Computed values

Al₄Ge₂MoW₂ (space group C2, #5) was studied in DFT (r2SCAN), where its calculated band gap E_g equals 0.00 eV. As₆Ca₃Pm₂U (space group C2/m, #12) was studied in r2SCAN+rVV10 shifted to the HSE06 gap (remark: 4f levels left out), where its calculated absorption onset relative to the band gap equals 0.04 eV, its direct optical absorption onset E_onset at 10 μm⁻¹ equals 1.55 eV, its α_dir(589 nm) equals 42 per μm and its ideal solar cell efficiency η (thickness L = 0.5 μm, direct absorption) equals 31.5 %. Mn₂SSe₂ (space group R3̄m, #166) was studied in r2SCAN+rVV10, where its logarithmic derivative of the magnetic moment with respect to volume equals 0.16 and its bulk modulus of elasticity equals 37.7 GPa. Within DFT (r2SCAN), TiCoRhSi (space group F-43m) is found to have a CIE 1976 lightness of 76, an a* coordinate in CIELAB color space of -3, a b* value of -3 and a CIELAB chroma of 4. Within hybrid DFT (HSE06), Ba₂MnO₃(010) (space group C2/c, #15) (terminated by 2 Ba over 2 O, from the bulk band edges) is found to have a CBM depth below vacuum of -0.88 eV. Within DFT (r2SCAN), NdPS₄ (space group I4₁/acd, #142) is found to have a mean net atomic charge of Nd from Bader analysis of 2.01 e, a mean net atomic charge of P from Bader analysis of 1.64 e and a mean net atomic charge of S from Bader analysis of -0.91 e. Ge₂Ir₂Y₃ (space group Pbcm, #57) was studied in DFT (r2SCAN), where its yttrium 4d density of states at the Fermi energy per eV per yttrium atom equals 0.60, its iridium 5d density of states at the Fermi energy per eV per iridium atom equals 0.27, its germanium 4s density of states at the Fermi energy per eV per germanium atom equals 0.017 and its germanium 4p density of states at the Fermi energy per eV per germanium atom equals 0.25. Within r2SCAN + spin-orbit coupling, electron carriers in HfPbS₃ (space group Pnma, #62) is found to have a highest power factor normalised by the relaxation time at 300 K with a Seebeck coefficient of magnitude no less than 100 microvolts per K of 14 ×10¹⁰ W/(m K² s). Within r2SCAN+rVV10 with HSE06 band edges, the PtF₄(100)/AlP(110) interface is found to have a ΔE_v (PtF₄ relative to AlP) of -1.13 eV and a ΔE_c (PtF₄ relative to AlP) of -0.09 eV. K2PuI4Br2 (space group C2/m) was studied in hybrid DFT (HSE06), where its calculated smallest direct gap equals 1.50 eV. Within DFT (r2SCAN), NaAgS2O3·H2O (space group Pc) is found to have a 44 component of the elastic stiffness tensor in Voigt notation of 14.9 GPa, a 55 component of the elastic stiffness tensor in Voigt notation of 13.3 GPa, a 66 component of the elastic stiffness tensor in Voigt notation of 10.9 GPa, a 15 component of the elastic stiffness tensor in Voigt notation of -4.6 GPa, a 25 component of the elastic stiffness tensor in Voigt notation of 0.7 GPa and a 35 component of the elastic stiffness tensor in Voigt notation of 1.6 GPa. CuCo2FeCr8S16 (space group R3m) was studied in DFT (r2SCAN), where its ∂E_g/∂p equals -18.8 meV/GPa, its calculated dE_g/d ln V equals 1.75 eV, its calculated a_V (lowest direct gap) equals 0.96 eV, its logarithmic derivative of the magnetic moment with respect to volume equals 0.52 and its bulk modulus of elasticity equals 93.5 GPa. CoNiScTi (space group F4̄3m, #216) was studied in DFT (r2SCAN), where its saturation magnetization equals 0.31 T and its spin polarisation P(E_F) equals -17 %. Ba₂Ga₅SnSr₃ (space group P6̄m2, #187) was studied in DFT (r2SCAN), where its free-carrier plasma energy without interband screening equals 2.26 eV, its lowest of the three principal unscreened plasma energies equals 1.47 eV, its lowest-energy plasmon equals 10.77 eV, its solar absorptance at zero transmittance equals 47 %, its VLT (10 nm film) equals 24 % and its spectral width of the indefinite-permittivity range equals 0.00 eV. paraelectric lithium tantalate was studied in DFT (r2SCAN), where its volume equals 10.6 A^3/atom. In the lab, LiTaO3 (R3c) shows a volume of 10.56 Å³/atom (diffraction). Ga₂SSe₂ (space group I4₁md, #109) was studied in DFT-PBEsol, where its formation energy from the elements equals -0.57 eV atom⁻¹. BaRbS₄Ta(001) (space group Pnma, #62) (terminated by Ba over 2 S, from the bulk band edges) was studied in r2SCAN+rVV10, where its surface IP equals 5.01 eV. A tellurium monovacancy (VTe) in PtSnTe (space group Pca2₁, #29) was studied in hybrid DFT (HSE06), where its double donor level (2+/1+) above E_v equals 0.14 eV, its double donor level (2+/1+) below E_c equals 0.03 eV, its donor level (1+/0) above E_v equals 0.17 eV and its donor level (1+/0) below E_c equals 0.00 eV. CaPd5 (space group P6/mmm) was studied in DFT (r2SCAN), where its (1/ρ)(dρ/dT) at 300 K equals 0.35 % per K, its volume resistivity at 77 K equals 4.1 μΩ·cm, its electrical resistivity ρ at 300 K of a 8 nm wire oriented along the most favourable of the three axes equals 23 μΩ·cm, its electronic mean free path λ at T = 300 K weighted by contribution to the current equals 6.1 nm, its Drude momentum relaxation time at 300 K equals 9.5 fs and its electronic heat conductivity λ_e at 300 K by the Wiedemann–Franz–Lorenz law equals 36 W m-1 K-1. the Pt₂Ga₃/3C-SiC(001) metal-semiconductor junction was studied in r2SCAN with HSE06 band edges (remark: this method failed its lab check), where its n-type SBH equals 0.88 eV and its p-type SBH equals 1.34 eV. IrSiY (space group Pnma, #62) was studied in DFT (r2SCAN), where its worst-axis resistivity scaling figure of merit ρ_0 × λ equals 38.4 ×10⁻¹⁶ Ω m². The (0001) surface of Na2SiTeO6 (space group R3) was studied in DFT (r2SCAN), where its E_surf equals 0.41 J/m2. C16H18O6 (space group P-1) was studied in r2SCAN+rVV10, where its distance to the convex hull equals 178 meV/atom, its cohesive energy equals 4.91 eV atom⁻¹ and its volumetric mass density equals 1.48 g/cm^3. Within DFT (r2SCAN), B₄Ti₄Zn (space group Immm, #71) is found to have a shear modulus of 173 GPa and an E of 400 GPa. NiSbTe (space group Pmn2₁, #31) was studied in DFT (r2SCAN), where its absolute value of eQV_zz/h at the antimony nucleus equals 323 MHz, its frequency of the uppermost Sb NQR line equals 96.8 MHz, its Te-site V_zz equals -16.9 ×10²¹ V/m² and its tellurium electric field gradient (EFG) asymmetry parameter equals 0.76. Within r2SCAN+rVV10, Br₉Hf₂Rb (space group P2/c, #13) is found to have an ω_max of 251 cm⁻¹, a highest long-wavelength LO phonon frequency ω_LO of 251 cm⁻¹, a mean vibrational frequency of 107 cm⁻¹, a Debye temperature Θ_D based on the mean phonon frequency ⟨ω⟩ of 205 K, a largest phonon DOS gap of 23 cm⁻¹ and a ZPVE of 19.9 meV/atom. GePb8C3 (space group P3m1) (+1% biaxial strain in the (0001) plane, other dimensions held) was studied in LAK, where its density of states within about 0.4 eV of the Fermi energy equals 0.389 states/eV per atom. Pm-3m KZnF3(110) on R3c BiFeO3(11-20) was studied in r2SCAN+rVV10 with HSE06 band edges, where its ΔE_v (KZnF₃ relative to BiFeO₃) equals -1.90 eV and its ΔE_c (KZnF₃ relative to BiFeO₃) equals 1.10 eV. Within r2SCAN and r2SCAN+rVV10, CdHg₂MgTe₄ (space group I4̄2m, #121) is found to have a highest polar LO phonon frequency of 260 cm⁻¹. Within DFT (r2SCAN), Ce3ONSe2 (space group C2/m) is found to have an average Bader volume per Ce atom of 20.4 Å³, an average Bader volume per O atom of 14.6 Å³, an average Bader volume per N atom of 16.0 Å³ and an average Bader volume per Se atom of 33.8 Å³. Within r2SCAN + spin-orbit coupling, YZnSn (space group P63/mmc) (remark: The undoped crystal's own electrons and holes change the coefficient by 10 μV/K or more up to 10²¹ per cm³ at 300 K, up to 10²¹ at 600 K and up to 10²¹ at 900 K, and the second set's often at heavier doping and lower temperature too. Those values, of which some even have their sign reversed, hang on the overlap, and on giving electrons and holes the same relaxation time. r2SCAN can close a real gap. HSE06 gives these bands no gap) is found to have an intrinsic thermopower at 300 K of -14 μV/K, an intrinsic thermopower at 600 K of -22 μV/K and an intrinsic thermopower at 900 K of -27 μV/K. Within PET-MAD-S 1.6 (machine-learned potential), Ge₃PtSr (space group I4mm, #107) (uniaxial strain ∥ [001]: +2.4%) is found to have a min. optical phonon freq. at Γ (imag. as negative) of 84.51 cm⁻¹.